When Pt2Si (I4/mmm) is measured, the density is 16.268 g/cm³ (X-ray). r²SCAN predicts that tetragonal diplatinum silicide has a density of 14.99 g/cm³, a cohesive energy of 6.11 eV/atom and a states at Fermi level of 0.23 per eV per atom. In experiments on unstrained Li2Se (Fm-3m), the density is 2.91 g/cm³. GGA-PBEsol gives antifluorite Li2Se (space group Fm-3m) (+1.5% biaxial strain in the (001) plane) a density of 2.869 g/cm³, a mean distance to the nearest neighbour of 2.594 Å, a shortest distance from Se to its first shell of neighbours of 2.594 Å, a longest distance from Se to its first shell of neighbours of 2.594 Å and a strain normal to the (001) plane of -0.790 %. r²SCAN gives RuMoTi₄B₄ (space group No. 83) a formation energy of -0.84 eV/atom. vdW-DF3-opt2 predicts that RhCsP (space group No. 129) has a barrier to sliding of 0.12 meV/Å² and a barrier to sliding, at the harder gap if there are two of 0.12 meV/Å². r²SCAN gives Th3IrC (space group Cmcm) a density of 12.75 g/cm³, an energy above competing phases of 55 meV/atom, a cohesive energy of 7.09 eV/atom and a states at Fermi level of 0.94 per eV per atom. HSE06+D3 predicts that Mg(HSO4)2 (space group C2/c) has a theoretical least direct gap of 8.16 eV, a density of 2.31 g/cm³ and an energy above competing phases of 4 meV/atom. GGA-PBE predicts that ULi₃O₄ (space group No. 139) has a density of 6.26 g/cm³, an energy above competing phases of -9 meV/atom and a cohesive energy of 5.53 eV/atom. GGA-PBE gives Ca2BiVO6 (space group Cmc21) a magnetic moment of 0.00 μB/atom. phonons alone in PBEsol, at 300 K gives Ru₂LaGe₂ (space group No. 139) a mean free path of electrons at 300 K of 9.5 nm. In the lab, PbF2 (Pnma) shows a density of 8.24 g/cm³ (α, orthorhombic) and a cohesive energy of 244.2 kcal/mol (PbCl2 type). r2SCAN+rVV10 gives α-plumbous fluoride (space group No. 62) a density of 8.72 g/cm³ and a cohesive energy of 4.22 eV/atom. AM05 gives B₂PN (space group No. 8) (remark: doubtful) an electron effective mass of 0.43 m_e. a learned potential, quasi-harmonic to first order, on a structure that the potential relaxed and DFT didn't predicts that FeCa₄O₅ (space group No. 166) has a mean linear thermal expansion at 300 K by a learned potential of 12.8 10⁻⁶/K, a mean linear thermal expansion from 300 to 1000 K by a learned potential of 14.2 10⁻⁶/K, a mean Grüneisen parameter at 300 K by a learned potential of 1.77, a thermal pressure coefficient at 300 K by a learned potential of 4.77 MPa/K, a thermal expansion along a at 300 K by a learned potential of 12.1 10⁻⁶/K and a thermal expansion along b at 300 K by a learned potential of 12.1 10⁻⁶/K. a learned potential, harmonic, on a structure that the potential relaxed and DFT didn't gives NaCa3SbO6 (space group R-3c) (element: Sb) a lowest optical phonon at Γ (negative if imaginary) by a learned potential of 126 cm⁻¹, a highest phonon at Γ without the LO shift by a learned potential of 696 cm⁻¹, a lowest phonon among the waves that double the cell (negative if imaginary) by a learned potential of 82 cm⁻¹, a most imaginary phonon (negative, or 0 if there is none) by a learned potential of 0 cm⁻¹, a top of the phonon spectrum by a learned potential of 720 cm⁻¹ and a mean phonon frequency by a learned potential of 332 cm⁻¹. r²SCAN predicts that Ga₄Pt₄Mg (space group No. 166) has a share of sunlight that a flat surface absorbs of 32 %, a plasmonic quality −ε1/ε2 at 633 nm of 0.87, a reflectance at 633 nm of 66 % and a transmittance of daylight through a film 10 nm thick of 40 %. r²SCAN predicts that SnPtY (space group No. 44) has a formation energy of -1.10 eV/atom. r²SCAN gives BeV₂BP (space group No. 187) a theoretical band gap of 0.00 eV. isotropic Eliashberg theory in PBEsol predicts that TlSr (space group No. 221) has a superconducting temperature by isotropic Eliashberg theory of 0.9 K. r²SCAN predicts that MgLi₂Cl₄ (space group No. 7) has a static dielectric constant of 4.2. HSE06 gives ordered Hg₀.₂Zn₀.₈Te (space group No. 82) a theoretical band gap of 1.78 eV. r²SCAN gives PbBaBr₂F₂ (space group No. 99) a volume of 23.9 Å³/atom. r²SCAN gives LiBaCl3 (space group Ama2) a magnetic moment of 0.00 μB/atom. PBEsol, quasi-harmonic to first order predicts that Nb₂Zr₃Si₃N (space group No. 193) has a mean linear thermal expansion at 300 K by PBEsol of 6.5 10⁻⁶/K, a mean linear thermal expansion from 300 to 1000 K by PBEsol of 7.2 10⁻⁶/K, a mean Grüneisen parameter at 300 K by PBEsol of 1.55 and a thermal pressure coefficient at 300 K by PBEsol of 3.62 MPa/K. rVV10 predicts that a two-dimensional structure of ordered HfS₁.₅Se₀.₅ (space group No. 8) (3 layers thick) has a cleavage energy of 0.39 J/m2. Experiment gives unstrained Al (Fm-3m) a volume of 16.60 Å³/atom (diffraction). PET-OMAD-S (machine-learned potential) predicts that aluminium (uniaxial strain ε = -1% along [001]) has a volume of 16.1 Å³/atom. GGA-PBEsol gives rorisite (CaFCl) (biaxially strained by -1.5% in the (001) plane) a lowest optical phonon at the zone centre (negative if imaginary) of 145.9 cm⁻¹, a mean lattice thermal conductivity at 300 K of 4.168 W/(m K), a lattice thermal conductivity across the c axis at 300 K of 5.127 W/(m K), a lattice thermal conductivity along the c axis at 300 K of 2.251 W/(m K) and a mean lattice thermal conductivity at 300 K with a single isotope of each element of 4.225 W/(m K). PET-OMAD-S (machine-learned potential) gives Al₃Ir₂Co (space group No. 164) a shear modulus (Hill average) of 99.93 GPa, a Young's modulus (Hill average) of 259.0 GPa, a highest zone-centre vibration of the computed cell of 357.0 cm⁻¹, an energy of mixing from CoAl and IrAl in the Pm-3m structure of 8.547 meV/atom, a Poisson's ratio (Hill average) of 0.296 and a longitudinal speed of sound in a polycrystal of 5.508 km/s. GGA-PBE predicts that B1 lithium chloride (P = 2 GPa) has an electron effective mass of 0.47 m_e. r2SCAN+U predicts that RhFeO₃ (space group No. 148) has a density-of-states mass of the electrons of 11.80 mₑ, an electrons' least distance to the next band, among the states near their edge of 0.01 eV, an electron mass in the lightest direction of 4.44 mₑ, an electron mass in the heaviest direction of 5.95 mₑ, an electrons' distance to the next band at their edge of 0.13 eV and a density-of-states mass of the holes of 14.79 mₑ. VASP (PBEsol) predicts that Al-doped 4H-SiC (10^18.9 cm⁻³) grown at 2100 °C with an anion share of 0.8 (remark: in holes, at the solubility limit) has a log10 of the doping limit per cm³ of 20.59. Experiment gives RhS2 (Pa-3) a = 5.607 Å (pyrite). GGA-PBEsol predicts that rhodium disulphide (space group No. 205) has a density of 6.106 g/cm³, a mean distance to the nearest neighbour of 2.297 Å, a lattice constant a of 5.664 Å and a mean distance from the Rh site to its 6 nearest neighbours of 2.366 Å. r2SCAN+rVV10 gives AuBiTe₂ (space group No. 166) a theoretical band gap of 0.00 eV. GGA-PBE gives a (001)-oriented surface of Ta₂ZrC₃ (space group No. 71) (9.6 Å slab) a mean distance to the nearest neighbour of 2.215 Å, a distance between the film's outermost nuclei of 8.146 Å and a shortest distance between two atoms of 2.126 Å.